crystal & space group & case & measured & method & volume [Å³/atom] \\
\hline
Ru₃RhSn₈ & P422 & - & - & HSE06 hybrid DFT & 19.3 \\
V₃Co₂Pt₃ & Pmmm & - & - & r2SCAN meta-GGA & 13.3 \\
Li3Pb & Fm-3m & at 3 GPa & Li3Pb (Fm-3m) at ambient pressure: volume 18.69 Å³/atom (diffraction) & HSEsol & 16.4 \\
RhGa6 & Ccce & - & - & r2SCAN meta-GGA & 16.7 \\
ordered Al₀.₅In₀.₅Pt & Cmcm & - & - & DFT (PBEsol) & 17.2 \\
Ca₄AuBi & P2₁/m & - & - & r2SCAN meta-GGA & 30.9 \\
BiSb₃S₆ & Cm & under 0.5 GPa pressure & - & rVV10 & 26.0 \\
TlHoO₂ & R3̄m & - & - & r2SCAN meta-GGA & 16.6 \\
BiO(IO₃) & Pca2₁ & - & volume 14.96 Å³/atom (296 K, diffraction) & optB86b-vdW & 14.9 \\
CaLuNO & Pmma & - & - & SevenNet-l3i5 (machine-learned potential) & 16.2 \\
K₆HgSe₄ & P6₃mc & - & - & r²SCAN+rVV10 & 32.9 \\
KRhS₂ & R3m & - & - & HSEsol+SOC & 19.4 \\